First-principles data

HSE06 with spin-orbit coupling gives Sb2Te2S (Pm) a HSE06+SOC band gap of 0.73 eV, a VB-edge spin splitting Δv from HSE06 of 97 meV, a conduction-band-edge spin splitting calculated with HSE06 of 116 meV, a valley splitting at the valence band maximum (HSE06) of 0.000 meV and a direct–fundamental bandgap difference ΔEg in HSE06 with SOC of 0.05 eV.
HSE06 with spin-orbit coupling gives Cs4HgTeF4 (P3m1) a HSE06+SOC band gap of 0.57 eV, a VB-edge spin splitting Δv from HSE06 of 0.000 meV, a Rashba parameter at the valence band maximum (HSE06) of 0.00 eV Å, a conduction-band-edge spin splitting calculated with HSE06 of 37 meV, a Rashba parameter at the conduction band minimum (HSE06) of 1.29 eV Å and a proportion of conduction band edge spin polarization along one axis, HSE06 hybrid functional of 50 %.
HSE06 with spin-orbit coupling predicts that La2Bi3Te3I9 (Cm, No. 8) has a HSE06+SOC band gap of 0.79 eV, a VB-edge spin splitting Δv from HSE06 of 167 meV, a Rashba parameter at the valence band maximum (HSE06) of 1.60 eV Å, a Rashba contribution to the spin texture at the valence band edge (HSE06) of 100 %, a HSE06 VB-edge uniaxial spin fraction of 50 % and a HSE06 overall share of valence-band-edge spins along a single axis of 50 %.
HSE06 with spin-orbit coupling gives CsTlCl2 (Fm-3m) a HSE06+SOC band gap of 4.58 eV, a VB-edge spin splitting Δv from HSE06 of 0.000 meV, a Rashba parameter at the valence band maximum (HSE06) of 0.00 eV Å, a conduction-band-edge spin splitting calculated with HSE06 of 0.000 meV, a Rashba parameter at the conduction band minimum (HSE06) of 0.00 eV Å and a valley splitting at the valence band maximum (HSE06) of 0.000 meV.
HSE06 with spin-orbit coupling predicts that Ta2Pt2GaAl (P-4m2) has a HSE06+SOC band gap of 1.23 eV, a VB-edge spin splitting Δv from HSE06 of 394 meV, a conduction-band-edge spin splitting calculated with HSE06 of 4 meV, a Rashba parameter at the conduction band minimum (HSE06) of 0.22 eV Å, a proportion of conduction band edge spin polarization along one axis, HSE06 hybrid functional of 50 % and an overall proportion of CBM spin polarization along one axis from HSE06 of 50 %.
HSE06 with spin-orbit coupling predicts that TlSbP2Se6 (P2_1, No. 4) has a HSE06+SOC band gap of 1.93 eV, a VB-edge spin splitting Δv from HSE06 of 28 meV, a Rashba parameter at the valence band maximum (HSE06) of 0.22 eV Å, a HSE06 VB-edge uniaxial spin fraction of 97 %, a HSE06 overall share of valence-band-edge spins along a single axis of 97 % and a conduction-band-edge spin splitting calculated with HSE06 of 158 meV. When it is measured, the band gap is 1.68 eV (powder, diffuse reflectance).
HSE06 with spin-orbit coupling predicts that BiInTe3 (R3m) has a HSE06+SOC band gap of 0.00 eV.
HSE06 with spin-orbit coupling gives In3Se2Cl5 (P3, No. 143) a HSE06+SOC band gap of 3.11 eV, a VB-edge spin splitting Δv from HSE06 of 33 meV, a Rashba parameter at the valence band maximum (HSE06) of 0.12 eV Å, a HSE06 VB-edge uniaxial spin fraction of 100 %, a HSE06 overall share of valence-band-edge spins along a single axis of 100 % and a conduction-band-edge spin splitting calculated with HSE06 of 3 meV.
HSE06 with spin-orbit coupling gives Tl2CdAs2Te5 (R3m, No. 160) a HSE06+SOC band gap of 0.32 eV, a VB-edge spin splitting Δv from HSE06 of 102 meV, a conduction-band-edge spin splitting calculated with HSE06 of 21 meV, a Rashba parameter at the conduction band minimum (HSE06) of 0.96 eV Å, a proportion of conduction band edge spin polarization along one axis, HSE06 hybrid functional of 50 % and an overall proportion of CBM spin polarization along one axis from HSE06 of 50 %.